| Compound | Space group | Case | experimental value | Functional | Remark | Result |
|---|---|---|---|---|---|---|
| Co3SmB2 | P6/mmm, No. 191 | - | - | DFT (r2SCAN) | - | number of electrons in occupied 5d states per Sm atom 2.4; centroid of the occupied Sm 5d PDOS (EF = 0) -2.89 eV; number of electrons in occupied 3d states per Co atom 7.8; centroid of the occupied Co 3d PDOS (EF = 0) -2.10 eV; number of electrons in occupied 2p states per B atom 2.6; centroid of the occupied B 2p PDOS (EF = 0) -3.78 eV |
| TlSeS | C2, No. 5 | (10-1) surface plane | - | r²SCAN+rVV10 | - | surface formation energy 0.31 J/m^2 |
| Al3Cu3Ag | R3m, No. 160 | - | - | DFT-LDA | - | volume per atom 13.4 A^3/atom |
| CuRu4Nb3 | I4/mmm, No. 139 | - | - | DFT (r2SCAN) | - | Vzz at the Ru nucleus 3.31 ×10²¹ V/m²; ηQ(Ru) 0.56; magnitude of the Ru quadrupole coupling constant 36.8 MHz; highest-frequency Ru NQR line 10.5 MHz; Vzz at the Cu nucleus 0.68 ×10²¹ V/m²; ηQ(Cu) 0.00 |
| SnCs3PS7 | P-1, No. 2 | - | - | hybrid DFT (HSE06) | - | computed minimum direct band gap 3.25 eV; computed electronic band gap Eg with SOC included 3.16 eV; computed direct band gap with SOC 3.25 eV |
| SiPN3 | Cc, No. 9 | (110) surface plane | - | DFT (r2SCAN) | may be polar | surface formation energy 1.85 J/m^2 |
| Ag5PSe4Cl2 | Amm2, No. 38 | - | - | r²SCAN + SOC | - | valence-band spin-splitting energy 0.00 meV; spin-orbit-induced spin splitting in the conduction band 0.00 meV; linear spin-splitting coefficient of the conduction band 0.14 eV Å |
| C16H14N4O6 | P21/c | - | - | r²SCAN+rVV10 | - | enthalpy of formation -0.31 eV/atom |
| In2ZnTe2Se2 | C2, No. 5 | - | - | r²SCAN and r²SCAN+rVV10 | signs depend on the cell's orientation | linear electrooptic coefficient r12 (ionic term) -1.70 pm/V; linear electrooptic coefficient r61 (ionic term) 0.24 pm/V; linear electrooptic coefficient r43 (ionic term) 0.82 pm/V; linear electrooptic coefficient r32 (ionic term) 0.41 pm/V; linear electrooptic coefficient r22 (ionic term) -0.22 pm/V; linear electrooptic coefficient r41 (ionic term) 0.42 pm/V |
| ZnCdSe2 | Pmn2_1, No. 31 | fluorine-on-selenium substitution, Wyck. 2a, frac. coords. 0 0.1 0.61 | - | r²SCAN+rVV10 with HSE06 band edges | - | luminescence band width at room temperature for capture of a hole by the defect with charge -1 0.41 eV |
| SrNiPuO6 | C2/c | - | - | r²SCAN+U | - | enthalpy of formation -2.15 eV/atom |
| Ge2SeS | Pmc2_1, No. 26 | absolute temperature 300 K | - | r²SCAN+rVV10 | - | cubic anharmonic force as a percentage of the harmonic force at classical thermal displacements 19; 4ph percentage of the scattering rate of heat-carrying modes 11; Wigner coherence term as a percentage of total κL 3 |
| Ga5AuTe8 | P-42m, No. 111 | - | - | r²SCAN + SOC | - | valence-band spin-splitting energy 0.00 meV; linear spin-splitting coefficient for holes 0.09 eV Å; spin-orbit-induced spin splitting in the conduction band 9 meV; linear spin-splitting coefficient of the conduction band 0.43 eV Å |
| Nb2BP | P6_3/mmc, No. 194 | - | - | DFT (r2SCAN) | - | DOS(EF) 0.27 per eV per atom |
| PdTi3C | C2/m, No. 12 | - | - | DFT (r2SCAN) | - | DOS(EF) 0.75 per eV per atom |
| OsCs2O2Br4 | I4/mmm, No. 139 | - | - | r²SCAN+rVV10 | - | in-plane (ab) hole effective mass 1.7 m_0 |
| NiLaSi2 | Cmcm, No. 63 | - | - | DFT (r2SCAN) | - | L* (CIELAB colour) 74; CIELAB a* 1; CIELAB b* 3; C* value in CIELAB color space 3 |
| PtY4Te3 | Cmmm, No. 65 | - | - | r²SCAN+rVV10 | - | volume per atom 28.3 A^3/atom |
| MgKH2F | P4/mmm, No. 123 | - | - | DFT (r2SCAN) | - | average electron effective mass 0.45 m_0 |
| Zn2Rh3Co | P4/mmm, No. 123 | - | - | r²SCAN + SOC | - | magnetic anisotropy constant K 0.19 MJ/m³; MCA energy 0.093 meV per magnetic atom; dimensionless magnetic hardness (κ) 0.83; theoretical maximum energy product 69 kJ/m³; net spin magnetization 0.59 T |
| Y3P | Pnma | - | - | r²SCAN+rVV10 | - | Bader volume averaged over Y sites 24.8 Å^3; Bader volume averaged over P sites 31.1 Å^3 |
| CrV3O6 | P1 | - | - | r²SCAN+U | the magnetic order is undecided | maximum magnetic moment on an individual atom 2.38 μ_B; saturation magnetization 0.00 T |
| rhombohedral ScF3 | R-3c, No. 167 | - | ScF3 (Pm-3m): volume = 16.15 Å³/atom (300 K, diffraction) | PET-MAD-S 1.6 (machine-learned potential) | - | volume per atom 16.3 A^3/atom |
| CdHgO2 | R-3m, No. 166 | native cadmium interstitial | - | r²SCAN with HSE06 band edges | further charges may be stable | double donor level (2+/+) above Ev 1.64 eV |
| ReRb3O5 | P3_121, No. 152 | - | - | DFT (r2SCAN) | - | average Bader charge of Rb 0.87 e; average Bader charge of Re 2.98 e; average Bader charge of O -1.12 e |
| GeSb2Te4 | Pbam, No. 55 | electron carriers | - | HSE06 + SOC | - | Seebeck coefficient at room temperature and a carrier concentration of 1e+18 cm⁻³ -431 μV/K; Seebeck coefficient at room temperature and a carrier concentration of 1e+19 cm⁻³ -241 μV/K; Seebeck coefficient at room temperature and a carrier concentration of 1e+20 cm⁻³ -92 μV/K; Seebeck coefficient at room temperature and a carrier concentration of 1e+21 cm⁻³ -40 μV/K |
| Sr7Os4O19 | C2/m | - | - | DFT (r2SCAN) | - | elastic constant C44 52.4 GPa; elastic constant C55 68.7 GPa; elastic constant C66 38.2 GPa; elastic constant C35 2.5 GPa |
| Cr2BaO4 | Pmmn, No. 59 | absolute temperature 600 K | - | r²SCAN+U | - | phonon thermal conductivity (κph) 7.4 W/(m K); isotopically pure lattice thermal conductivity 7.5 W/(m K); κ_lat (grain size 100 nm) 6.3 W/(m K); thermal diffusivity due to phonons 2.6 mm²/s; CV per unit volume 2.86 MJ/(m³ K); heat-capacity-weighted anharmonic phonon linewidth as a percentage of frequency 1.8 |
| film of hexagonal SrAg5(0001) on trigonal CaMg2As2(0001) | - | - | - | r²SCAN+rVV10 | - | shortest interatomic distance across the interface 2.64 Å; interface dipole potential 1.00 eV |
| Ta2La2BaN6 | I4/mmm, No. 139 | absolute temperature 300 K | - | DFT (r2SCAN) | - | κ_lat (a axis) 6.8 W/(m K); κL along b 6.8 W/(m K); c-axis lattice thermal conductivity 2.4 W/(m K) |
| film of hexagonal WN(10-10) on cubic Si(100) | - | - | - | r²SCAN+rVV10 | - | shortest interatomic distance across the interface 1.80 Å; interface dipole potential 0.39 eV |
| film of hexagonal Ru(10-10) on orthorhombic Cu3Al(021) | - | - | - | r²SCAN+rVV10 | - | W_sep 4.79 J/m^2; shortest interatomic distance across the interface 2.61 Å; work function difference (Ru minus Cu3Al) 0.16 eV |